First-principles data

compound; space group; system; functional; remark; isotropically averaged linear thermal expansion coefficient (TEC) at room temperature [10⁻⁶/K]; mean Gruneisen parameter ⟨γ⟩ (300 K); isobaric heat capacity Cp at room temperature [J/(mol K)]; entropy at 298.15 K [J/(mol K)]; experiment
B1 strontium monotelluride (SrTe); -; -; GGA-PBEsol; -; 15.28; 1.454; 49.90; 91.56; -
ZrInN2; P4/mmm; -; PET-OMAD-S (machine-learned potential); -; 10.84; 2.207; 85.84; 92.52; -
rock-salt burnt lime (CaO); Fm-3m, no. 225; at a pressure of 8 GPa; GGA-PBEsol; -; 8.382; 1.417; 41.32; 36.50; "CaO (Fm-3m) at ambient pressure: linear thermal expansion coefficient 13.5 10⁻⁶/K (273 to 973 K), heat capacity 42 J/(mol K) (298.15 K, evaluated compilation), standard entropy 39.75 J/(mol K); CaO (lime, Fm-3m) at ambient pressure: Grüneisen parameter 1.19 (298 K)"
Sr2TeS; P4/mmm; -; GGA-PBEsol; -; 19.29; 1.913; 100.08; 168.76; -
IrRh; P4/mmm; -; PET-OMAD-S (machine-learned potential); -; 6.495; 2.285; 47.90; 64.24; -
ordered K2Te0.5Se0.5; P4/mmm, no. 123; -; PET-OMAD-S (machine-learned potential); -; 31.07; 1.398; 76.35; 140.19; -
rock-salt sodium fluoride (NaF); -; -; GGA-PBEsol; -; 32.05; 1.566; 47.30; 51.64; linear thermal expansion coefficient 33.5 10⁻⁶/K (300 K), Grüneisen parameter 1.514 (rock salt, single crystal, 295 K, from expansion, bulk modulus and heat capacity), heat capacity 11 cal/(mol K) (298 K), standard entropy 51.2 J/(mol K) (cubic, 298 K)
NbMo; Pm-3m; -; GGA-PBEsol; -; 5.551; 1.618; 47.58; 58.44; -
face-centered cubic elemental barium (Ba); -; -; PET-OMAD-S (machine-learned potential); -; 21.82; 0.623; 25.13; 63.14; "Ba (Im-3m): linear thermal expansion coefficient 18 10⁻⁶/K (350 K), heat capacity 28.2 J/(mol K) (298 K), standard entropy 62.5 J/(mol K) (298.15 K, evaluated compilation); Ba (bcc, Im-3m): Grüneisen parameter 0.9"
cadmium monosulfide (CdS); Cmc21, no. 36; -; PET-OMAD-S (machine-learned potential); -; 3.169; 0.368; 46.38; 73.30; "CdS (P63mc): standard entropy 71.1 J/(mol K) (298 K); CdS (wurtzite, P63mc): linear thermal expansion coefficient 4 10⁻⁶/K, Grüneisen parameter -0.8 (low-temperature limit, from thermal expansion), heat capacity 48.6 J/(mol K) (single crystal, 298 K)"
BeCd3Te4; P-43m, no. 215; -; GGA-PBEsol; -; 6.555; 0.704; 189.60; 338.00; -
half-Heusler NbRuSb; F-43m, no. 216; -; PET-OMAD-S (machine-learned potential); -; 6.810; 1.674; 71.04; 95.13; -
AlB2-type titanium diboride (TiB2); -; -; GGA-PBEsol; -; 4.648; 1.279; 43.65; 26.889; linear thermal expansion coefficient 7.8 10⁻⁶/K (mean coefficient), heat capacity 43.8 J/(mol K) (hexagonal, ceramic, 300 K), standard entropy 28.9 J/(mol K) (298 K)
Ag3Pb; Pm-3m, no. 221; -; GGA-PBEsol; -; 24.32; 2.974; 105.56; 201.52; -
rock-salt titanium(IV) carbide (TiC); Fm-3m, no. 225; -; GGA-PBEsol; -; 5.562; 1.564; 34.18; 23.80; linear thermal expansion coefficient 7.4 10⁻⁶/K (fcc), heat capacity 33.58 J/(mol K) (298.15 K), standard entropy 5.79 cal/(mol K) (S(298.15 K) - S(0 K))
CsCl-type caesium iodide (CsI); Pm-3m, no. 221; -; GGA-PBEsol; -; 50.77; 2.176; 54.58; 123.06; linear thermal expansion coefficient 50 10⁻⁶/K (cubic, single crystal), Grüneisen parameter 2 (CsCl structure, 298 K, thermal expansion data), heat capacity 52.8 J/(mol K) (298.15 K, evaluated compilation), standard entropy 123.1 J/(mol K) (298 K)
ordered ZnTe0.5S0.5; P-4m2, no. 115; -; GGA-PBEsol; -; 7.922; 0.882; 47.16; 71.22; -
CsCl-type LuMg; -; -; PET-OMAD-S (machine-learned potential); -; 14.59; 1.286; 48.42; 80.60; -
K; Im-3m; -; GGA-PBEsol; doubtful; 62.57; 1.189; 27.04; 62.30; linear thermal expansion coefficient 83 10⁻⁶/K (295 K), Grüneisen parameter 1.34 (bcc), heat capacity 29 J/(mol K) (273 K), standard entropy 64.2 J/(mol K) (298 K)
rock-salt TaC; Fm-3m; -; PET-OMAD-S (machine-learned potential); -; 6.009; 1.992; 37.04; 46.48; linear thermal expansion coefficient 6.61 10⁻⁶/K (face-centred cubic), heat capacity 36.8 J/(mol K) (298.15 K), standard entropy 10.1 cal/(mol K) (298 K, S298 - S0, without zero-point entropy)
zinc-blende aluminium arsenide (AlAs); -; -; GGA-PBEsol; -; 3.909; 0.531; 44.22; 55.30; linear thermal expansion coefficient 5.2 10⁻⁶/K (sphalerite, 300 to 1100 K, mean, from lattice parameter data), Grüneisen parameter 0.66 (high-temperature value, thermal expansion), heat capacity 43.2 J/(mol K) (300 K, handbook value), standard entropy 60.2 J/(mol K) (cubic, 298 K)
bcc vanadium metal (V); -; -; GGA-PBEsol; -; 8.120; 1.538; 24.59; 30.02; linear thermal expansion coefficient 8 10⁻⁶/K (293 to 373 K), Grüneisen parameter 1.29 (at normal volume (V/V0 = 1)), heat capacity 25 J/(mol K) (bcc), standard entropy 7.01 cal/(mol K) (298 K)
NaLi3H4; Pm-3m; -; GGA-PBEsol; doubtful; 37.19; 1.343; 130.88; 105.04; -
strontium (Sr); Im-3m, no. 229; -; PET-OMAD-S (machine-learned potential); -; 32.02; 1.391; 25.66; 52.91; "Sr (Fm-3m): Grüneisen parameter 0.9, standard entropy 54.4 J/(mol K) (298 K); Sr (fcc, Fm-3m): linear thermal expansion coefficient 22.5 10⁻⁶/K (293 K); Sr (α, Fm-3m): heat capacity 26.4 J/(mol K) (300 K)"
NaCl-type yttrium monosulphide (YS); -; -; PET-OMAD-S (machine-learned potential); -; 11.41; 1.768; 46.42; 59.54; -
L12 Pt3Zn; -; -; PET-OMAD-S (machine-learned potential); -; 9.896; 2.300; 98.52; 160.24; -
ordered BaTe0.25S0.75; Pm-3m, no. 221; -; GGA-PBEsol; -; 15.76; 1.670; 49.70; 87.08; -
face-centered cubic platinum (Pt); -; -; GGA-PBE; -; 9.535; 2.639; 26.04; 42.55; linear thermal expansion coefficient 8.9 10⁻⁶/K (99.9% pure), Grüneisen parameter 2.54 (fcc, 298 K, from expansion, compressibility and heat capacity), heat capacity 26.1 J/(mol K) (at STP), standard entropy 41.63 J/(mol K) (fcc, 298 K)
rock-salt KBr; Fm-3m; -; GGA-PBEsol; -; 38.32; 1.575; 51.68; 95.58; linear thermal expansion coefficient 38.5 10⁻⁶/K (cubic, 300 K), Grüneisen parameter 1.46 (NaCl structure, 298 K, thermal expansion data), heat capacity 52.3 J/(mol K) (298 K), standard entropy 95.9 J/(mol K) (cubic, 298 K)
niobium monophosphide (NbP); I41md, no. 109; -; PET-OMAD-S (machine-learned potential); -; 6.773; 1.542; 43.68; 45.60; -
copper (Cu); Fm-3m, no. 225; at a pressure of 3 GPa; PET-OMAD-S (machine-learned potential); -; 14.51; 2.062; 24.01; 30.86; Cu (Fm-3m) at ambient pressure: linear thermal expansion coefficient 16.5 10⁻⁶/K (wire), Grüneisen parameter 1.96 (derived from expansion, compressibility and heat capacity), heat capacity 24.5 J/(mol K) (solid), standard entropy 33.3 J/(mol K) (from free-energy function at 298.15 K)
ordered Sr0.25Ca0.75Te; Pm-3m, no. 221; -; PET-OMAD-S (machine-learned potential); -; 20.74; 1.760; 50.04; 83.94; -